Computed values

MnTcO4Cl (space group C2/m, monoclinic) by HSE06 -> largest unsigned sphere-projected magnetic moment among manganese sites 4.22 μ_B
Bi(N3)3 (space group P-1, triclinic), against: Si by DD-RSH-CAM -> theoretical E_g (DD-RSH-CAM) 3.75 eV
ZnLuNO (space group Pmma) by r2SCAN-L -> hole effective mass (harmonic mean over directions) 0.732 m₀
Tl3Bi2PuTe6 (space group C2/m) by r2SCAN+rVV10 -> size of the spin moment per plutonium atom with spin-orbit interaction included 4.80 μ_B
Nb6AlSb (space group Pm-3, cubic), superlattice with a 1 + 1 repeat by HSE06 -> density of electronic states g(E) within roughly 0.4 eV on either side of the Fermi level 0.821 states/eV per atom
VSe2 (space group P63/mmc, hexagonal) by r2SCAN+rVV10 -> charge-current spin polarization P_j 76 %
La8RuAu5 (space group I-4, tetragonal) by r2SCAN -> theoretical fundamental gap including spin–orbit effects 0.00 eV
GaN, interstitial In (In_i) diffusion, wurtzite, charge state +1 by HSE06 (remark: In r2SCAN a form with the displaced host atom further from the guest, or the host further rearranged, lies up to 0.2 eV below the lowest compact form; this method missed its lab check) -> migration energy barrier E_m within the (0 0 1) plane 1.52 eV
Cu6Au3Ga (space group P21/m, monoclinic) by r2SCAN -> cell volume per atom 13.7 Å3/atom
alpha-Mg3Sb2 by r2SCAN and r2SCAN+rVV10 -> high-frequency relative permittivity 11.3, lattice contribution to the static dielectric constant 14.0, index of refraction (n) 3.36, linear birefringence 0.215, reflectivity below the band gap 0.293, clamped-ion polarisability 23.9 Å³ per formula unit
In7S10 (space group R32, rhombohedral) by r2SCAN and r2SCAN+rVV10 (remark: signs depend on the cell's orientation) -> clamped-ion electro-optic coefficient r41 0.00 pm/V, clamped-ion electro-optic coefficient r11 -0.65 pm/V
YSc2N3 (space group P-3m1, trigonal), conduction-band electrons by r2SCAN+SOC (remark: The undoped crystal's own electrons and holes change the coefficient by 10 μV/K or more up to 10¹⁹ per cm³ at 600 K and up to 10¹⁹ at 900 K, and the second set's often at heavier doping and lower temperature too. Those values hang on the gap, and on giving electrons and holes the same relaxation time. r2SCAN usually makes a gap too narrow. HSE06 gives these bands a gap of 0.90 eV) -> thermoelectric power (TEP) at 900 K with doping of 1e+18 per cubic centimetre -124 μV/K, thermoelectric power (TEP) at 900 K with doping of 1e+19 per cubic centimetre -220 μV/K, thermoelectric power (TEP) at 900 K with doping of 1e+20 per cubic centimetre -203 μV/K, thermoelectric power (TEP) at 900 K with doping of 1e+21 per cubic centimetre -70 μV/K
TlIrCl6 (space group R-3m, rhombohedral) by r2SCAN+rVV10 shifted to the HSE06 gap -> theoretical absorption threshold measured from the band-gap energy 0.27 eV, absorption threshold for vertical transitions at α = 10 μm⁻¹ 2.21 eV, 589 nm absorption coefficient due to k-conserving transitions 1.3 per μm, theoretical maximum power conversion efficiency of a 0.5 μm thick solar cell from direct absorption 18.2 %
PdPtF5 (space group C2/c, monoclinic) by r2SCAN (remark: has imaginary modes; without LO-TO splitting) -> top zone-centre optical mode 557 cm-1
ScOBr (space group Pmmn, orthorhombic), for T = 600 K by r2SCAN+rVV10 -> cubic-to-harmonic force ratio in percent at classical thermal displacements 21, percent of heat-carrying phonon scattering due to four-phonon processes 26, percentage contribution of tunneling to thermal conductivity 9
Na4AgCl6 (space group Cc, monoclinic), neutral Ag vacancy (VAg) by r2SCAN+rVV10 -> total magnetic moment change ΔM upon vacancy formation 1 μ_B
AgBiSCl2 (space group Cmcm) by r2SCAN -> percent change in lattice parameter a per 1% change in volume 0.34, percent change in lattice parameter b per 1% change in volume 0.62, Δc/c (%) per 1% ΔV/V 0.04
Mg(H2PO4)2·4H2O (space group P-1, triclinic) by r2SCAN+rVV10 -> electron effective mass for density of states calculations 0.50 m₀, conduction band effective density of states N_c at 300 K 9e+18 cm^-3, energy separation to the next conduction band 2.19 eV, effective mass (holes) 17 m₀, hole DOS mass m_dh 14 m₀, VB effective density of states at 300 K 1.4e+21 cm^-3
HfSnO4 (space group Cmmm) by r2SCAN -> upper limit of the phonon spectrum 779 cm-1, average phonon wavenumber 366 cm-1, first-moment Debye temperature 703 K, largest gap in the phonon spectrum 0 cm-1, zero-point energy 68.1 meV/atom, specific heat at constant volume at 298 K 0.313 kJ/(kg K)
MoPt2 (space group Cmmm) by rMS-RPBEl -> density of electronic states g(E) within roughly 0.4 eV on either side of the Fermi level 0.809 states/eV per atom
β-CuSCN (space group P63mc, hexagonal) by r2SCAN -> theoretical E_g^dir 2.67 eV [expt.: CuSCN (rhombohedral beta-CuSCN, R3m): smallest direct gap 3.84 eV (film, UV-vis absorption)]
Co(VO)2(PO4)2 (space group P21/c, monoclinic) by r2SCAN+U -> B/G ratio 1.86, longitudinal acoustic velocity 7.02 km s⁻¹, transverse sound velocity 3.93 km s⁻¹, average sound velocity 4.38 km s⁻¹, θ_D 579 K, minimum lattice contribution to the thermal conductivity 1.6 W/m·K
CaFe2O4-type BaLa2O4, (001) surface by r2SCAN+rVV10 -> VBM depth below vacuum 4.63 eV
CaNiIn2O5 (space group Pnma, orthorhombic) by r2SCAN+U -> total magnetic moment per atom 0.00 μB/atom